| compound | space group | case | method | remark | result | observed |
|---|---|---|---|---|---|---|
| Ba3Pt7B2 | R-3m | - | r²SCAN | - | B quadrupolar asymmetry parameter η_Q 0.00 | - |
| CuGa5Se8 | P-42m | - | r²SCAN | - | Cu 3d electron count per atom (filled states) 9.8; barycentre of the filled part of the Cu 3d band referenced to the valence band edge E_v -1.44 eV; Ga 4s electron count per atom (filled states) 1.1; barycentre of the filled part of the Ga 4s band referenced to the valence band edge E_v -7.79 eV; Ga 4p electron count per atom (filled states) 1.7; Se 4p electron count per atom (filled states) 4.5 | - |
| Cs2AuIF8 | Immm | - | HSE | - | calculated lowest direct bandgap 3.32 eV; calculated band gap with SOC 3.49 eV; calculated SOC-corrected minimum direct gap 3.49 eV | - |
| Ni6Zn2N | P4/mmm | substitutional Mg on the Zn site, 1 out of 8 | r²SCAN | - | ΔE_sub 0.04 eV | - |
| KCuFCl2(100) slab | I4/mcm | 7.0 Å thin film | PBEsol+DMFT | - | largest screened d-shell local moment in the paramagnetic phase 0.885 Bohr magnetons; maximum short-time (τ = 0) d-shell moment 0.949 Bohr magnetons | - |
| film of cubic HfN (100) on hexagonal AuSn (10-11) | - | - | r²SCAN+rVV10 | - | interface separation energy 2.25 J/m^2; minimum interfacial distance 2.44 Å; ΔΦ (HfN relative to AuSn) -2.30 eV | - |
| double perovskite NiMnIn2O6 | - | - | r²SCAN+U | - | maximum local magnetic moment 2.74 Bohr magnetons; spontaneous magnetization 0.56 T; ferromagnetic stabilization energy relative to the lowest competing magnetic order 9 meV per magnetic atom | ordered moment 3 μB (for Mn, 1.5 K, neutron powder diffraction) |
| Ba2ZrTiO6 | Fm-3m | - | SCAN+rVV10 | doubtful: it includes the strain energy of another functional's geometry | ΔE_f -3.65 eV per atom | - |
| TiSn7O16(010) slab | Immm | top layer 4 O, then TiSn7O8 | r²SCAN | - | filled surface-state level above E_v 0.42 eV; offset of the empty surface band minimum below the bulk CBM 0.20 eV; mean of the two principal surface stresses (tension positive) 0.7 N/m | - |
| non-crystalline Si0.71Al0.29O1.07N0.53 | - | - | r²SCAN+rVV10 | a learned potential made the glass | material density 2.715 g cm⁻³; Young's modulus of elasticity 130.270 GPa; mean cation coordination number 4.047; average bond length 1.717 Å; formation energy E_f -2.297 eV per atom | - |
| SrFe2OSe2 | Pmmn | - | r²SCAN | - | elastic constant C44 21.9 GPa; elastic constant C55 26.9 GPa; elastic constant C66 24.6 GPa | - |
| Y3InS6 | Cmc21 | ε = -2.25% along [100], all other strain components zero | HSE | - | calculated E_g 2.90 eV | - |
| CaSc2In3 | P4/mmm | - | r²SCAN | - | absolute value of eQV_zz/h at the scandium nucleus 4.73 MHz; maximum scandium nuclear quadrupole resonance (NQR) frequency 1.01 MHz | - |
| AlTaO4 | C2/m | Ta monovacancy, optimal growth conditions for forming the defect | r²SCAN with HSE06 band edges | - | formation energy (E_F = E_g/2) 6.51 eV | - |
| Ce | Cmcm | - | r²SCAN | - | Ce-5d N(E_F) per eV per Ce atom 0.51; Ce-4f N(E_F) per eV per Ce atom 1.45 | - |
| Cu11Hg6CdSn5BTe24 | P1 | - | HSEsol | - | ΔE_f -0.23 eV per atom | - |
| La4PdIn | C2/c | - | r²SCAN | - | mean Bader atomic volume of lanthanum 30.1 Å3; mean Bader atomic volume of palladium 27.0 Å3; mean Bader atomic volume of indium 39.4 Å3 | - |
| Sr5RhAg2 | C2/c | - | r²SCAN | - | ΔE_f -0.19 eV per atom | - |
| RbGd2CuSe4 | Cmcm | at T = 300 K | r²SCAN+rVV10 | - | size of cubic forces relative to harmonic forces in per cent for classical thermal motion 21; percent of heat-carrying phonon scattering due to four-phonon processes 13; tunnelling contribution as a percentage of thermal conductivity 7 | - |
| TaFe3 | Fm-3m | - | r²SCAN | - | mean atomic volume 12.9 Å³ per atom | - |
| Sr(OH)2·H2O | Pmc21 | electrons | HSE06 + SOC | - | S at carrier concentration 1e+18 cm⁻³ and T = 600 K -492 uV/K; S at carrier concentration 1e+19 cm⁻³ and T = 600 K -297 uV/K; S at carrier concentration 1e+20 cm⁻³ and T = 600 K -123 uV/K | - |
| nevskite (BiSe) | P-3m1 | - | r²SCAN+rVV10 | - | bulk elastic modulus 36 GPa | - |
| AgBi3O2(PO4)2 | P1 | Bi self-interstitial, chemical potentials set by the host's decomposition products | r²SCAN with HSE06 band edges | further charges may be stable | formation energy at the VBM for charge state +1 2.78 eV | - |
| SrTi3O7 | Cm | - | HSE | - | calculated E_g 3.74 eV | - |
| Na2CoS2 | Ibam | - | r²SCAN and HSE06 | - | clamped-ion dielectric permittivity ε(∞) 4.29; phonon contribution to the static permittivity 5.01; real part of the refractive index 2.07; birefringence Δn 0.303; below-gap reflectance 0.122; electronic polarizability 12.6 Å³ per formula unit | - |
| Sr2Ga2O5(100) slab | Pbca | top layer a half-occupied layer of Sr2O2, then Ga, O, O, O, Ga, SrO, SrO, Ga, O, O, O, Ga, Sr2O2 and Ga, from the bulk band edges | HSE | - | surface ionization potential 5.96 eV | - |
| Sc2AlF9(10-10) slab | P-3m1 | top layer a half-occupied layer of F, then AlF, from the bulk band edges | HSE | - | conduction band minimum below the vacuum level 3.78 eV | - |
| Sc6Sb2AsSe3 | C2/m | - | r²SCAN | - | D(E_F) 0.42 per eV per atom | - |
| Sc6Ge2SeS3 | C2/m | - | r²SCAN | - | elastic constant C44 82.3 GPa; elastic constant C55 54.0 GPa; elastic constant C66 52.5 GPa; elastic constant C15 13.3 GPa; elastic constant C25 -7.8 GPa; elastic constant C35 -6.4 GPa | - |
| LaMgIn5 | P4/mmm | - | r²SCAN | - | nearest-neighbour bond length d(Mg–In) 2.94 Å; nearest-neighbour In–In distance 3.15 Å; nearest-neighbour bond length d(La–In) 3.35 Å | - |
| YInO3 | P63cm | N on O's site, site 4b at 1/3 2/3 0.24 | r²SCAN with HSE06 band edges | - | charge-state transition level (2+/3+) referenced to the VBM 0.93 eV; charge-state transition level (2+/3+) under the CBM 2.64 eV; acceptor ionization energy (−/0) 1.96 eV; charge-state transition level (−/0) under the CBM 1.61 eV | - |
| CaYAg6 | C2/m | - | r²SCAN | - | electric field gradient V_zz at Ca 0.90 ×10²¹ V/m²; Ca quadrupolar asymmetry parameter η_Q 0.70; absolute value of eQV_zz/h at the calcium nucleus 0.885 MHz; maximum calcium nuclear quadrupole resonance (NQR) frequency 0.180 MHz; electric field gradient V_zz at Y 2.57 ×10²¹ V/m²; Y quadrupolar asymmetry parameter η_Q 0.60 | - |